formula  symmetry  theory  plasma frequency [eV]  rms Fermi velocity [×10⁵ m/s]  resistivity times mean free path [×10⁻¹⁶ Ω m²]  lowest plasma frequency [eV]  highest plasma frequency [eV]  resistivity times mean free path along best axis [×10⁻¹⁶ Ω m²]  measured
CaPt4Zn8 intermetallic  I4/mmm  r²SCAN  5.72  7.63  12.2  4.50  6.24  10.3  -
La3PS2  Immm  r2SCAN+rVV10  4.75  7.33  16.4  4.49  5.07  14.8  -
Cu3Ag intermetallic  P2_1/m  r²SCAN  8.51  11.3  7.88  8.33  8.72  7.56  -
CoCuGa2 intermetallic  P4/mmm  r²SCAN  5.27  7.56  14.0  3.13  6.06  10.9  -
Ni4IrGa5 intermetallic  P4/mmm  r²SCAN  5.77  6.44  9.83  5.48  5.91  9.29  -
NiRh4In5 intermetallic  P4/mmm  r²SCAN  4.50  5.86  16.0  4.45  4.52  15.9  -
hcp iridium  P6_3/mmc  r²SCAN  9.34  6.58  3.92  8.78  10.38  2.85  Ir (Fm-3m): product of resistivity and mean free path 3.8 10⁻¹⁶ Ω m² (film, 295 K, by Fuchs' model, Fuchs-Sondheimer fit of resistivity against thickness)
LaAu2Zn4 intermetallic  P4_2/mnm  r²SCAN  3.98  6.22  21.2  3.64  4.60  18.2  -